Computed values

We ran r2SCAN meta-GGA on Na3Tl2US6 (space group C2/m, #12) and found that its distance to the convex hull is 81 meV/atom, its crystal binding energy relative to isolated atoms is 3.65 eV/atom, its DOS at the Fermi level is 0.20 per eV per atom, its band-structure Sommerfeld coefficient γ_band is 5.8 mJ/(mol K²), its mass per unit volume is 5.22 g cm⁻³ and its formation energy per atom including spin-orbit coupling is -1.091 eV/atom.

When Ba5PN5 (space group C2/m, #12) is calculated with r2SCAN meta-GGA, the distance to the convex hull is 0.0 meV/atom, the crystal binding energy relative to isolated atoms is 4.31 eV/atom, the DOS at the Fermi level is 0.21 per eV per atom, the band-structure Sommerfeld coefficient γ_band is 5.6 mJ/(mol K²) and the mass per unit volume is 4.96 g cm⁻³.

We ran r2SCAN meta-GGA on Rh2AuZn9 (space group P4/mmm, #123) and found that its distance to the convex hull is 24 meV/atom, its crystal binding energy relative to isolated atoms is 2.59 eV/atom, its DOS at the Fermi level is 0.28 per eV per atom, its band-structure Sommerfeld coefficient γ_band is 7.9 mJ/(mol K²), its mass per unit volume is 9.86 g cm⁻³ and its formation energy per atom including spin-orbit coupling is -0.295 eV/atom.

When Zr2Pd2In (space group P42/mnm, #136) is calculated with r2SCAN meta-GGA, the distance to the convex hull is 0.0 meV/atom, the crystal binding energy relative to isolated atoms is 5.12 eV/atom, the DOS at the Fermi level is 0.58 per eV per atom, the band-structure Sommerfeld coefficient γ_band is 6.90 mJ/(mol K²) and the mass per unit volume is 8.80 g cm⁻³.

When RbRhUS3 (space group Cmcm, #63) is calculated with r2SCAN meta-GGA, the distance to the convex hull is 18 meV/atom, the crystal binding energy relative to isolated atoms is 4.82 eV/atom, the DOS at the Fermi level is 0.33 per eV per atom, the band-structure Sommerfeld coefficient γ_band is 4.68 mJ/(mol K²), the mass per unit volume is 6.00 g cm⁻³ and the formation energy per atom including spin-orbit coupling is -1.411 eV/atom.

We ran r2SCAN meta-GGA on Ca3Rh2Au (space group P4/mmm, #123) and found that its distance to the convex hull is 86 meV/atom, its crystal binding energy relative to isolated atoms is 3.90 eV/atom, its DOS at the Fermi level is 0.39 per eV per atom, its band-structure Sommerfeld coefficient γ_band is 5.46 mJ/(mol K²), its mass per unit volume is 6.95 g cm⁻³ and its formation energy per atom including spin-orbit coupling is -0.465 eV/atom.

When ScHf3Zn4 (space group Pmmm) is calculated with r2SCAN meta-GGA, the distance to the convex hull is 23 meV/atom, the crystal binding energy relative to isolated atoms is 3.89 eV/atom, the DOS at the Fermi level is 0.59 per eV per atom, the band-structure Sommerfeld coefficient γ_band is 11.12 mJ/(mol K²), the mass per unit volume is 9.82 g cm⁻³ and the formation energy per atom including spin-orbit coupling is -0.267 eV/atom.

We ran r2SCAN meta-GGA on CaMg6Ga2 (space group P4/mmm) and found that its distance to the convex hull is 8 meV/atom, its crystal binding energy relative to isolated atoms is 2.20 eV/atom, its DOS at the Fermi level is 0.33 per eV per atom, its band-structure Sommerfeld coefficient γ_band is 6.93 mJ/(mol K²) and its mass per unit volume is 2.65 g cm⁻³.

When Y8ZnTe4Se3 (space group R-3m, #166) is calculated with r2SCAN+rVV10, the distance to the convex hull is 14 meV/atom, the crystal binding energy relative to isolated atoms is 5.04 eV/atom, the DOS at the Fermi level is 0.47 per eV per atom, the band-structure Sommerfeld coefficient γ_band is 17.9 mJ/(mol K²), the mass per unit volume is 5.95 g cm⁻³ and the formation energy per atom including spin-orbit coupling is -1.622 eV/atom.

We ran r2SCAN meta-GGA on LaYFe2Ge4 (space group Pm, #6) and found that its distance to the convex hull is 74 meV/atom, its crystal binding energy relative to isolated atoms is 4.62 eV/atom, its DOS at the Fermi level is 0.39 per eV per atom, its band-structure Sommerfeld coefficient γ_band is 7.36 mJ/(mol K²) and its mass per unit volume is 6.82 g cm⁻³.

We ran r2SCAN meta-GGA on Ni3Zn (space group C2/m) and found that its distance to the convex hull is 37 meV/atom, its crystal binding energy relative to isolated atoms is 3.95 eV/atom, its DOS at the Fermi level is 0.89 per eV per atom, its band-structure Sommerfeld coefficient γ_band is 8.40 mJ/(mol K²) and its mass per unit volume is 9.10 g cm⁻³.

We ran r2SCAN meta-GGA on Ba8RhPt2Ag (space group P2/m, #10) and found that its distance to the convex hull is 18 meV/atom, its crystal binding energy relative to isolated atoms is 3.46 eV/atom, its DOS at the Fermi level is 0.35 per eV per atom, its band-structure Sommerfeld coefficient γ_band is 9.7 mJ/(mol K²), its mass per unit volume is 5.25 g cm⁻³ and its formation energy per atom including spin-orbit coupling is -0.438 eV/atom.

We ran r2SCAN+rVV10 on FrIrCl6 (space group R-3m) and found that its distance to the convex hull is 33 meV/atom, its DOS at the Fermi level is 0.53 per eV per atom, its band-structure Sommerfeld coefficient γ_band is 10.08 mJ/(mol K²), its mass per unit volume is 4.46 g cm⁻³ and its formation energy per atom including spin-orbit coupling is -1.075 eV/atom.

When La2Pd (space group Pnma, #62) is calculated with r2SCAN meta-GGA, the distance to the convex hull is 24 meV/atom, the crystal binding energy relative to isolated atoms is 4.55 eV/atom, the DOS at the Fermi level is 1.04 per eV per atom, the band-structure Sommerfeld coefficient γ_band is 7.38 mJ/(mol K²) and the mass per unit volume is 7.27 g cm⁻³.

When Ce2UOs3 (space group R-3m, #166) is calculated with r2SCAN meta-GGA, the distance to the convex hull is 0.0 meV/atom, the crystal binding energy relative to isolated atoms is 6.61 eV/atom, the DOS at the Fermi level is 1.03 per eV per atom, the band-structure Sommerfeld coefficient γ_band is 14.64 mJ/(mol K²), the mass per unit volume is 15.29 g cm⁻³ and the formation energy per atom including spin-orbit coupling is -0.329 eV/atom.

When Ta3WMo8 (space group Immm, #71) is calculated with r2SCAN meta-GGA, the distance to the convex hull is 0.0 meV/atom, the crystal binding energy relative to isolated atoms is 6.55 eV/atom, the DOS at the Fermi level is 0.44 per eV per atom, the band-structure Sommerfeld coefficient γ_band is 12.4 mJ/(mol K²), the mass per unit volume is 12.8 g cm⁻³ and the formation energy per atom including spin-orbit coupling is -0.146 eV/atom.

When Ca2Cu7Al (space group P-4m2) is calculated with r2SCAN meta-GGA, the distance to the convex hull is 105 meV/atom, the crystal binding energy relative to isolated atoms is 3.58 eV/atom, the DOS at the Fermi level is 0.41 per eV per atom, the band-structure Sommerfeld coefficient γ_band is 9.6 mJ/(mol K²) and the mass per unit volume is 5.60 g cm⁻³.

We ran r2SCAN meta-GGA on Sr2Rh12As7 (space group P-6, #174) and found that its distance to the convex hull is 6 meV/atom, its crystal binding energy relative to isolated atoms is 4.92 eV/atom, its DOS at the Fermi level is 0.60 per eV per atom, its band-structure Sommerfeld coefficient γ_band is 29.8 mJ/(mol K²) and its mass per unit volume is 9.51 g cm⁻³.

We ran r2SCAN meta-GGA on HfNi3 (space group R-3m, #166) and found that its distance to the convex hull is 0.0 meV/atom, its crystal binding energy relative to isolated atoms is 5.58 eV/atom, its DOS at the Fermi level is 0.24 per eV per atom, its band-structure Sommerfeld coefficient γ_band is 2.28 mJ/(mol K²), its mass per unit volume is 11.7 g cm⁻³ and its formation energy per atom including spin-orbit coupling is -0.504 eV/atom. In experiments on HfNi3 (P63/mmc), the formation enthalpy is -200 kJ/mol.

When CrAu8 (space group I4/mmm, #139) is calculated with r2SCAN meta-GGA, the distance to the convex hull is 8 meV/atom, the crystal binding energy relative to isolated atoms is 3.47 eV/atom, the DOS at the Fermi level is 0.29 per eV per atom, the band-structure Sommerfeld coefficient γ_band is 6.21 mJ/(mol K²), the mass per unit volume is 17.33 g cm⁻³ and the formation energy per atom including spin-orbit coupling is -0.041 eV/atom.

When CeIrIn5 (space group P4/mmm, #123) is calculated with r2SCAN meta-GGA, the distance to the convex hull is 0.0 meV/atom, the crystal binding energy relative to isolated atoms is 3.82 eV/atom, the DOS at the Fermi level is 0.50 per eV per atom, the band-structure Sommerfeld coefficient γ_band is 8.19 mJ/(mol K²), the mass per unit volume is 9.09 g cm⁻³ and the formation energy per atom including spin-orbit coupling is -0.520 eV/atom. Measurements on it find a Sommerfeld coefficient of 749 mJ/(mol K²) (specific heat).

When La4Pt3Au (space group Pmm2, #25) is calculated with r2SCAN meta-GGA, the distance to the convex hull is 5 meV/atom, the crystal binding energy relative to isolated atoms is 5.70 eV/atom, the DOS at the Fermi level is 0.78 per eV per atom, the band-structure Sommerfeld coefficient γ_band is 14.72 mJ/(mol K²), the mass per unit volume is 10.73 g cm⁻³ and the formation energy per atom including spin-orbit coupling is -1.156 eV/atom.

We ran r2SCAN+U on Sr3Cr2O6 (space group I4/mmm, #139) and found that its distance to the convex hull is 40 meV/atom, its DOS at the Fermi level is 0.018 per eV per atom, its band-structure Sommerfeld coefficient γ_band is 0.4 mJ/(mol K²) and its mass per unit volume is 5.11 g cm⁻³.

We ran r2SCAN meta-GGA on NbNiCuAl (space group F-43m, #216) and found that its distance to the convex hull is 76 meV/atom, its crystal binding energy relative to isolated atoms is 4.94 eV/atom, its DOS at the Fermi level is 0.54 per eV per atom, its band-structure Sommerfeld coefficient γ_band is 5.08 mJ/(mol K²) and its mass per unit volume is 7.43 g cm⁻³.